CaTe₂O₅ (P2₁/c) was studied in DFT-r2SCAN, where its formation energy equals -1.8 eV/atom.
Rh₂ZrSc (Fm-3m) was studied in DFT-PBEsol (remark: doubtful), where its electron-phonon coupling constant λ equals 0.601 and its electrons' mean free path at 300 K equals 4.834 nm.
Within DFT-r2SCAN, the (10-12) surface of BaAu2Sn (P63/mmc) is found to have a surface energy of 0.6 J/m2.
MgAgAsO₄ (I-4) was studied in DFT-r2SCAN (remark: signs depend on the cell's orientation), where its electrons' part of the Pockels coefficient (r13) equals 0.24 pm/V, its electrons' part of the Pockels coefficient (r51) equals 0.24 pm/V, its electrons' part of the Pockels coefficient (r63) equals -0.31 pm/V and its electrons' part of the Pockels coefficient (r41) equals -0.31 pm/V.
Ni₂LaGe (P6₃/mmc) was studied in DFT-r2SCAN, where its states at the Fermi level per eV per atom of its element (La 5d) equals 0.69, its states at the Fermi level per eV per atom of its element (La 4f) equals 0.059, its states at the Fermi level per eV per atom of its element (Ni 3d) equals 0.56, its states at the Fermi level per eV per atom of its element (Ge 4s) equals 0.020 and its states at the Fermi level per eV per atom of its element (Ge 4p) equals 0.38.
Within DFT-r2SCAN, CuCN2 (R-3m) (-4.5% uniaxial strain along [0001]) is found to have a volume of 10 Å³/atom. As measured, unstrained CuCN2 (Cmcm) has a volume of 10.86 Å³/atom (diffraction).
Within DFT-PBE, GaBa₂Se₄ (P2₁/c) is found to have a lattice constant a of 13.361 Å, a lattice constant b of 6.518 Å, a lattice constant c of 21.007 Å and a cell angle β of 104.31 degrees. Measurements on GaBa2Se4 (P21/c) find a = 13.239, b = 6.431, c = 20.643 Å (single crystal, single-crystal X-ray diffraction, on the paper's own axes).
Nb₂TaSe₅ (Cm) was studied in r²SCAN+rVV10, where its magnetic moment equals 0.0 μB/atom.